Simulation summary

Formula  Space group  Case  Functional  Remark  Result  measured
BaNiPu₂S₄  Cmcm, orthorhombic  -  HSE  -  calculated minimum direct band gap 0.07 eV  -
O₆TeW  R3̄, rhombohedral  -  r²SCAN  -  linear pressure coefficient of Eg 53.5 meV/GPa; calculated change in band gap per unit volumetric strain -3.75 eV; bulk modulus 70.1 GPa  -
HfZr2TaN  P4/mmm  -  r²SCAN  -  Hf 5d partial density of states at the Fermi level per eV per Hf atom 0.43; Zr 4d partial density of states at the Fermi level per eV per Zr atom 0.45; Ta 5d partial density of states at the Fermi level per eV per Ta atom 0.92; N 2p partial density of states at the Fermi level per eV per N atom 0.029  -
PdSe2O5  C2/c  -  r²SCAN + spin-orbit coupling  The undoped crystal's own electrons and holes change the coefficient by 10 μV/K or more up to 10¹⁸ per cm³ at 900 K, and the second set's often at heavier doping and lower temperature too. Those values hang on the gap, and on giving electrons and holes the same relaxation time. r2SCAN usually makes a gap too narrow. HSE06 gives these bands a gap of 2.84 eV  σ/τ (undoped, best-conducting axis, 600 K) 0.00025 ×10¹⁸ per Ω m s; σ/τ (undoped, best-conducting axis, 900 K) 0.018 ×10¹⁸ per Ω m s; undoped conductivity-to-relaxation-time ratio in the second most conductive principal direction at 600 K 9.6e-05 ×10¹⁸ per Ω m s; undoped conductivity-to-relaxation-time ratio in the second most conductive principal direction at 900 K 0.0068 ×10¹⁸ per Ω m s; undoped σ/τ along the least conducting axis at 600 K 2.5e-06 ×10¹⁸ per Ω m s; undoped σ/τ along the least conducting axis at 900 K 0.00025 ×10¹⁸ per Ω m s  -
Hf3TaNi2  Fmm2  neutral Ni-on-Hf antisite (next to 7 Hf, 4 Ni and 4 Ta), 36-atom cell, from the pure elements  LDA  doubtful: it includes the strain energy of another functional's geometry  defect formation enthalpy ΔHf 0.68 eV  -
AgAuCl₆K₂  C2/m, monoclinic  -  r²SCAN+rVV10 shifted to the HSE06 gap  -  long-wavelength refractive index 2.74; electronic dielectric constant 7.48; Δn (long-wavelength limit) 1.371; birefringence at 589 nm 1.481; direct absorption onset at α = 1 μm⁻¹ 1.12 eV  -
AlF₆FeLi  P4₂nm, tetragonal  -  r²SCAN+U  -  distance to the convex hull 0.0 meV per atom; theoretical density 3.58 g/cm3  -
BaGeF₆ (112̄0) covered by 1T'-MoTe₂ (001)  -  -  r²SCAN+rVV10  -  minimum interfacial distance 3.01 Å; potential step due to the interface dipole -0.0636 eV  -
Br₂Hg₅O₄  Ibam, orthorhombic  -  r²SCAN  -  magnetic moment 0.00 μB/atom  -
Ca₆NaO₁₈Si₄Ti  P1̄, triclinic  -  r²SCAN  -  opposite-spin valence band edge below the VBM 0.01 eV; E_CBM(opposite spin) − E_CBM 3.07 eV  -
Cl₈Pb₂U  C2/m, monoclinic  -  r²SCAN+rVV10 shifted to the HSE06 gap  -  direct absorption onset at α = 1 μm⁻¹ 3.41 eV; direct absorption onset at α = 10 μm⁻¹ 5.25 eV; α_dir(589 nm) 0.00 per μm; ideal solar cell efficiency η (thickness L = 0.5 μm, direct absorption) 0.7 %  -
CaGa₃Rh₂  Cmcm, orthorhombic  -  r²SCAN  -  elastic stiffness C44 56.8 GPa; elastic stiffness C55 27.1 GPa; elastic stiffness C66 31.4 GPa  -
In2O3  Pbcn  (010) surface, ending in O over 2 O  r²SCAN  -  calculated surface electronic gap 0.60 eV  -
AsAuPd₅  P4/mmm, tetragonal  -  r²SCAN  metallic, and in good metals electrons carry most of the heat  Wiedemann–Franz estimate of κe at T = 300 K 86 W/mK; bulk modulus divided by modulus of rigidity 3.42; vl 4.36 km/s; vt 2.00 km/s; Debye velocity 2.26 km/s; Debye temperature TD 266 K; minimum lattice thermal conductivity 0.73 W/mK  -
Ag₂F₇Hf  C2/c, monoclinic  -  r²SCAN + spin-orbit coupling  -  Ag orbital moment for magnetization along [1 0 −0.19] 0.023 μ_B; μ_orb of Ag (spins ∥ b) 0.084 μ_B  -
Hf  Cmcm, orthorhombic  -  r²SCAN  metallic, and in good metals electrons carry most of the heat  bulk modulus divided by modulus of rigidity 1.92; vl 3.71 km/s; vt 2.06 km/s; Debye velocity 2.29 km/s; Debye temperature TD 243 K; minimum lattice thermal conductivity 0.55 W/mK  Hf (P63/mmc): longitudinal speed of sound = 3840 m/s (polycrystal); Hf (hcp, P63/mmc): transverse speed of sound = 2000 m/s; Hf (phase not stated): Debye temperature = 252 K (low temperature limit)
NiRh₂Zn₃  P3̄m1, trigonal  -  r²SCAN  -  real dielectric function ε1(633 nm) -3.7; ε2 at 633 nm 20  -
Bi₂BrNdO₄  P4/mmm, tetragonal  -  r²SCAN  -  enthalpy of formation -2.11 eV/atom  -
MgPtSc  P31m, trigonal  substitutional palladium on the platinum site (next to 6 Mg and 3 Sc), sublattice concentration 1/18  LDA  doubtful: it includes the strain energy of another functional's geometry  substitution energy E_sub 0.68 eV  -
La₄N₂SSb₂  C2/m, monoclinic  -  r²SCAN+rVV10  -  ε2 at 3 eV excluding the intraband (Drude) term 10; ε2 at 5 eV excluding the intraband (Drude) term 7.7  -
Ga₆O₁₄Sr₅  P2₁/c, monoclinic  600 K  r²SCAN  -  phonon frequency below which 50% of the heat is carried for a grain size of 100 nm 59 cm-1; phonon frequency below which 90% of the heat is carried for a grain size of 100 nm 350 cm-1  -
Cl₈HfTh  I4̄m2, tetragonal  +1.5% equibiaxial strain in (110)  r²SCAN+D3(BJ)-ATM  -  lowest ω_opt(Γ) (< 0 if imaginary) 32.24 cm-1; average electronic part of the relative permittivity 3.823; polarization-averaged long-wavelength refractive index 1.955  -
GaHg₂NaS₄  I4̄2m, tetragonal  -  GGA-PBEsol  -  atomic volume 24.1 A^3/atom  -
ordered Hf₀.₅Zr₀.₅O₂  Cmmm, orthorhombic  interstitial hafnium, under the most favorable growth conditions for the defect  r²SCAN with HSE06 band edges  further charges may be stable  midgap formation energy -1.98 eV  -
CsPS₄Sn  Pnma, orthorhombic  -  r²SCAN+rVV10  -  elastic stiffness C44 1.0 GPa; elastic stiffness C55 0.9 GPa; elastic stiffness C66 7.2 GPa  -
PtSi₄  Ccce, orthorhombic  5 GPa  r²SCAN  -  lattice parameter a 5.472 Å; unit-cell parameter b 9.837 Å; c lattice constant 5.501 Å; theoretical density 6.896 g/cm3; average nearest-neighbor distance 2.414 Å; min. Pt–1NN distance 2.465 Å  -
wurtzite BeO  -  hydrogen interstitial migration, q=+1  RPA+ on r²SCAN's orbitals  this method missed its lab check  diffusion barrier in the (0 0 1) plane 0.77 eV  -
Al₉Ca₂Pt₃  C2/c, monoclinic  -  r²SCAN  -  enthalpy of formation -0.87 eV/atom  -
P₂Pd₃S₈  P3̄m1, trigonal  geometry from r2SCAN plus rVV10 nonlocal correlation  evGW0  -  calculated band-gap energy 2.84 eV  band gap = 2.0 eV (trigonal layered kagome, single crystal, optical transmittance)
Fe₂O₅SrY  P4/mmm, tetragonal  -  PET-OMat-S (machine-learned potential)  -  atomic volume 12.9 A^3/atom  -
Co₄FeNi₈  C2/m, monoclinic  -  r²SCAN  -  shear modulus 92 GPa; Young modulus 241 GPa  -
In₂O₆TiZn  R3, rhombohedral  -  r²SCAN shifted to the HSE06 gap  -  long-wavelength refractive index 2.10; electronic dielectric constant 4.42; index of refraction n for 589 nm light 2.17; Δn (long-wavelength limit) 0.092; birefringence at 589 nm 0.104; V-number 24  -